Formula	Space group	System	Theory	Remark	Result	experimental value
Ni₃Cu(112) surface	I4/mmm	-	DFT-r2SCAN	-	work function 4.89 eV	-
KClF₄ (potassium tetrafluorochlorate)	I4/mcm	-	DFT-r2SCAN	-	bulk modulus 25 GPa	-
BaPtO₂	Cmcm	conduction electrons	r²SCAN with spin–orbit coupling	The undoped crystal's own electrons and holes change the coefficient by 10 μV/K or more up to 10¹⁸ per cm³ at 900 K, and the second set's often at heavier doping and lower temperature too. Those values hang on the gap, and on giving electrons and holes the same relaxation time. r2SCAN usually makes a gap too narrow. HSE06 gives these bands a gap of 1.85 eV	highest power factor over relaxation time (with a coefficient of at least 100 microvolt per K, 300 K) 3.8 ×10¹⁰ W/(m K² s); highest power factor over relaxation time (with a coefficient of at least 100 microvolt per K, 600 K) 11 ×10¹⁰ W/(m K² s)	-
Cd₃VCl₈	R-3m	-	r²SCAN+U+rVV10 shifted to the HSE06 gap	-	refractive index at 589 nm (across c) 1.92; refractive index at 589 nm (along c) 1.85	-
Pd₃NiAu₂	P4/mmm	at the lattice parameters of Pd₃NiCu₂	LDA (VWN)	-	net moment 0.11 μB per atom	-
ScFe4Au	F-43m	-	DFT-PBEsol	without LO-TO splitting	top optical phonon 348 cm⁻¹	-
MnGe₂O₆	P4₂/mnm	T/K = 300	r²SCAN+U	-	median free path (heat carriers) 91 nm; median speed (heat carriers) 4.7 km/s; median lifetime (heat carriers) 16 ps	-
Ca₂AgBiSe₄	P2/m	-	r²SCAN+rVV10	-	bulk modulus 59 GPa	-
BaCaGe	Pnma	conduction electrons	r²SCAN with spin–orbit coupling	The undoped crystal's own electrons and holes change the coefficient by 10 μV/K or more up to 10¹⁸ per cm³ at 600 K and up to 10¹⁹ at 900 K, and the second set's often at heavier doping and lower temperature too. Those values hang on the gap, and on giving electrons and holes the same relaxation time. r2SCAN usually makes a gap too narrow. HSE06 gives these bands a gap of 0.68 eV	Seebeck coefficient at 900 K (doping 1e+18 per cm³) -204 μV/K; Seebeck coefficient at 900 K (doping 1e+19 per cm³) -272 μV/K; Seebeck coefficient at 900 K (doping 1e+20 per cm³) -186 μV/K; Seebeck coefficient at 900 K (doping 1e+21 per cm³) -88 μV/K	-
Cs₂SrMgI₆	Fm-3m	-	r²SCAN+rVV10 shifted to the HSE06 gap	-	onset of direct absorption at 10 per μm 5.10 eV; direct absorption at 589 nm 0.00 per μm; efficiency of an ideal solar cell 0.5 μm thick by direct absorption 0.0 %	-
PdSnS₃	C2/m	-	r²SCAN+rVV10	-	hole mass (at 13° from the normal to the ab plane) 1.0 m_e; hole mass (along b) 1.2 m_e; hole mass (at 13° from a) 1.6 m_e	-
Sc₂Ir	Fd-3m	-	DFT-r2SCAN	-	energy of formation -0.80 eV per atom	-
Cr₅Nb₂W₂O₁₈	P4₂nm	-	r²SCAN+U	-	net moment 0.00 μB per atom	-
MnAs(10-10) [P6₃/mmc] grown on LuS(100) [Fm-3m]	-	-	r²SCAN+rVV10	-	work of separation 1.76 J/m²; shortest distance across 2.77 Å; contact potential 2.45 eV	-
amorphous As49Te40Se11	-	-	r²SCAN+rVV10	a learned potential made the glass	harmonic heat capacity (100 K) 0.195 J/(g K); harmonic heat capacity (150 K) 0.225 J/(g K); harmonic heat capacity (200 K) 0.238 J/(g K); harmonic heat capacity (250 K) 0.245 J/(g K); harmonic heat capacity (300 K) 0.249 J/(g K); harmonic heat capacity (400 K) 0.253 J/(g K)	-
VTe₂H	R3m	nanosheet, 2 ML	rVV10	-	cleavage energy 0.47 J/m²	-
HgZn2Se3	Cc	Li on Hg's site, in the growth that favours it most	r²SCAN+rVV10 with HSE06 band edges	-	formation energy with Fermi level at valence band top (charge +1) 1.21 eV; formation energy with Fermi level at valence band top (charge 0) 0.82 eV; formation energy with Fermi level at valence band top (charge -1) 0.86 eV	-
Ba₃Si₄P₆	P2₁/m	-	DFT-r2SCAN	without LO-TO splitting	top optical phonon 499 cm⁻¹	-
Eu₅(PO₄)₃Cl	P6₃/m	-	DFT-r2SCAN	-	distance to the next valence band of its spin 0.00 eV	-
RuIr₃O₈(101) surface	Immm	terminated by O over IrO₂, O and Ir	DFT-r2SCAN	-	work function 6.17 eV	-
ordered Sr₀.₅Ca₂.₅Cd₂	P4/mmm	-	DFT-r2SCAN	-	mean Bader charge (Ca) 1.20 e; mean Bader charge (Cd) -1.51 e	-
CaPdTeO₆(10-10) surface	P-31c	terminated by Pd (out of PdTe) over half a layer of O, half a layer of O, Te (out of PdTe) and Ca₂O₄, from the bulk band edges	DFT-HSE06	-	surface ionization energy 7.04 eV	-
Ga₆N₂Sb₃As	P1	-	PET-OMAD-S (machine-learned potential)	-	energy of formation -0.09 eV per atom	-
SmAlO3	Pnma	-	B3LYP	-	bulk modulus 188 GPa	bulk modulus = 198 GPa (orthorhombic perovskite, Brillouin scattering)
Cs₂Rb₃TlBr₆	C2/m	-	r²SCAN shifted to the HSE06 gap with spin–orbit coupling	-	onset of direct absorption at 1 per μm 4.47 eV; computed onset above band gap 0.01 eV; onset of direct absorption at 10 per μm 4.69 eV; direct absorption at 589 nm 0.00 per μm; efficiency of an ideal solar cell 0.5 μm thick by direct absorption 0.0 %	-
Fe₆NiGaN₂	Fm-3m	-	DFT-r2SCAN	-	colour CIELAB (L*) 73; colour CIELAB (a*) 0.00; colour CIELAB (b*) -1; colour CIELAB (C*) 1	-
MgPdPt₂O₆	Cmmm	T/K = 600	DFT-r2SCAN	-	frequency below which heat is carried in 100 nm grains (50%) 105 cm-1; frequency below which heat is carried in 100 nm grains (90%) 343 cm-1	-
K₂BaCr₂O₈	R-3m	-	DFT-r2SCAN	-	electrons per atom (filled shells, O 2p) 4.8; band centre from the valence band top (filled shells, O 2p) -1.76 eV	-
TiSn3Se8	-	sheet, +0.75% uniaxial strain in its plane, at right angles to a shortest lattice vector	DFT-r2SCAN	-	ionization potential 6.05 eV	-
Ba₃Al₂S₆	C2/c	-	r²SCAN+rVV10	-	hole mass (at 6° from c) 0.93 m_e; hole mass (along b) 3.2 m_e; hole mass (at 6° from the normal to the bc plane) 5.5 m_e	-
CsTmZnTe₃	Cmcm	F dopant on a Te site, frac. coords [0, 0.38, 0.55], Wyckoff symbol 8f	r²SCAN+rVV10 with HSE06 band edges	-	zero phonon line (hole capture at charge -1) 1.21 eV; relaxation energy (hole capture at charge -1) 0.78 eV; mean phonon energy (hole capture at charge -1) 17 meV; lower bound on the Huang Rhys factor (hole capture at charge -1) 45.9; classical barrier to nonradiative capture (hole capture at charge -1) 0.06 eV	-
Ti₂RhPdCu₂Al₂	P-4m2	-	DFT-r2SCAN	-	field gradient Vzz (Ti) -0.70 ×10²¹ V/m²; field gradient's asymmetry (Ti) 0.96; quadrupole coupling size (Ti) 4.16 MHz; highest NQR line (Ti) 0.802 MHz; field gradient Vzz (Rh) 0.30 ×10²¹ V/m²; field gradient's asymmetry (Rh) 0.00	-